Computed values

RbCrP2Se4S3 (C2) was studied in r²SCAN+rVV10, where its ΔEf equals -0.6 eV/atom.
Ca2CuGe3 (P6/mmm) was studied in r2SCAN, where its C11 equals 172 GPa, its C12 equals 48.5 GPa, its C13 equals 19.3 GPa, its C33 equals 89.6 GPa and its C44 equals 31.1 GPa.
Within r2SCAN, CoRh2Se4 (C2/m) is found to have a C11 of 112 GPa, a C12 of 43.2 GPa, a C13 of 56.0 GPa, a C22 of 177 GPa, a C23 of 81.9 GPa and a C33 of 138 GPa.
Ta4Mo3 (I4/mmm, #139) was studied in r2SCAN, where its absorptive part of the interband relative permittivity at 0.5 eV equals 68, its absorptive part of the interband relative permittivity at 0.75 eV equals 39, its absorptive part of the interband relative permittivity at 1 eV equals 23, its absorptive part of the interband relative permittivity at 1.25 eV equals 16, its absorptive part of the interband relative permittivity at 1.5 eV equals 15 and its absorptive part of the interband relative permittivity at 2 eV equals 22.
Within r2SCAN, Ni2Ga2Si (P-3m1, #164) is found to have a Ga quadrupolar coupling constant CQ (absolute value) of 21.0 MHz, a highest-frequency Ga NQR line of 10.5 MHz, a Vzz at the Si nucleus of 5.62 ×10²¹ V/m² and a ηQ(Si) of 0.00.
CdI2-type MnO2 was studied in r²SCAN+U, where its ΔEf equals -1.8 eV/atom. Experimentally, MnO2 (phase not stated) has a formation enthalpy of -124.5 kcal/mol, or -1.8 eV/atom (298 K, crystalline).
RbAuCl4 (C2/c) was studied in HSE06, where its calculated minimum direct band gap equals 3.19 eV, its calculated Eg (with SOC) equals 3.15 eV and its calculated minimum direct band gap with spin-orbit coupling equals 3.15 eV. Experimentally, RbAuCl4 (C2/c) has an optical gap of 2.37 eV (layered ABX4 type, monoclinic, powder absorption spectroscopy).
a TaRu contact on Ge(110) was studied in r2SCAN, where its interfacial energy σ equals 0.30 J m⁻².
Within r2SCAN, 413 MAX phase AlTi4N3 is found to have a C11 of 437 GPa, a C12 of 108 GPa, a C13 of 108 GPa, a C33 of 395 GPa and a C44 of 170 GPa.
Within r²SCAN+U, Na6Fe2(CO3)4(SO4) (Fddd) is found to have a shear modulus of 30.7 GPa, a Young's modulus E of 79.1 GPa, a Poisson's ratio σ of 0.29, a ρ_calc of 2.90 g/cc, a hydrostatic bulk modulus of 61.9 GPa and an A^U of 0.02. In experiments on Na6Fe2(CO3)4(SO4) (ferrotychite, Fd-3), the density is 2.79 g/cm³.
Within a dielectric-dependent hybrid + SOC, the NaTaO3/SrHf0.5Ti0.5O3 heterojunction on a (001) SrTiO3 substrate (remark: this method failed a lab check: barrier for electrons) is found to have a CBO (second layer relative to the first layer) of 0.486 eV.
Within r2SCAN, Rh5CuIn4 (P4/mmm, #123) is found to have a calculated energy band gap of 0.0 eV.
Within GW (G0W0 from r²SCAN), SiO2 (C2/m, #12) is found to have a calculated minimum direct band gap of 9.107 eV. Experiment gives SiO2 (P42/mnm) an optical gap of 8.75 eV (single crystal, 290 K, optical absorption threshold).
Within rSCAN, Cu3Au-type MnNi3 (under biaxial strain of +0.8% in the (001) plane) is found to have a near-Fermi-level density of states (DOS, window half-width ≈ 0.2 eV) of 0.503 states/eV per atom, a mean magnitude of the group velocity on the Fermi surface of 4.569 10⁵ m/s, a spin polarization ratio near the Fermi energy of -29.13 % and a largest single-site spin moment (m_max) of 3.623 μB. Measurements on unstrained MnNi3 (Pm-3m) find an ordered moment of 3.2 μB (for Mn, ordered alloy).
Within r²SCAN+rVV10, C5H6N3Br (P-1, #2) is found to have a Vzz at the Br nucleus of 75.1 ×10²¹ V/m², a ηQ(Br) of 0.01, a Br quadrupolar coupling constant CQ (absolute value) of 560 MHz and a highest-frequency Br NQR line of 280 MHz.
Within r2SCAN, SrBOF3 (P21/c, #14) (T/K = 300) is found to have a median velocity of phonons carrying heat along the best-conducting direction of 2.1 km s⁻¹ and a median relaxation time τ of the heat carriers in the direction of maximum thermal conductivity of 1.4 ps.
Within HSE06, Na2NiH6 (Fm-3m) is found to have a calculated energy band gap of 4.1 eV.
Interstitial Al in theta-Al2O3 (C2/m) was studied in r²SCAN with HSE06 band edges (remark: further charges may be stable), where its ZPL energy for hole capture by the +1 charge state equals 4.51 eV, its relaxation energy E_rel (hole capture, initial charge +1) equals 1.81 eV, its average phonon energy for hole capture in charge state +1 equals 90 meV, its lower bound on the electron–phonon coupling strength (Huang–Rhys S) for hole capture at defect charge +1 equals 20.1, its classical nonradiative hole-trapping barrier (defect charge +1 before capture) equals 1.01 eV and its free-to-bound emission peak (radiative hole capture, initial q = +1) equals 2.70 eV.
C49 ZrSi2 was studied in r2SCAN, where its thermal pressure slope ∂Pth/∂T along a at 300 K equals 3.7 MPa/K, its ∂Pb/∂T at constant strain at 300 K equals 2.8 MPa/K and its compressive thermal stress along c per unit temperature rise in a fixed cell at 300 K equals 3.4 MPa/K.
Within r²SCAN+rVV10, Tl2La2PaS6 (C2/m) is found to have an E_above_hull of 86 meV/atom, an energy of cohesion of 5.25 eV/atom, a ρ_calc of 5.49 g/cc and a formation energy with SOC of -1.719 eV/atom.
Zr2Co2Ga (Immm, #71) was studied in r²SCAN + SOC, where its spin part of the magnetisation equals 0.23 T.
Mg2Nb2O7 (P-1, #2) was studied in r2SCAN, where its bulk elastic modulus equals 84 GPa.
Within r²SCAN+rVV10, ZnO(0001)A on top of WS2(0001) is found to have a work of interfacial separation of 0.585 J m⁻², a shortest nearest-neighbour distance across the interface of 2.59 Å and a dipole-induced potential shift at the interface of 0.517 eV.
Within r2SCAN, FrLa(SeO4)2 (P-3, #147) is found to have an energy separation between the two highest valence bands of 0.00 eV.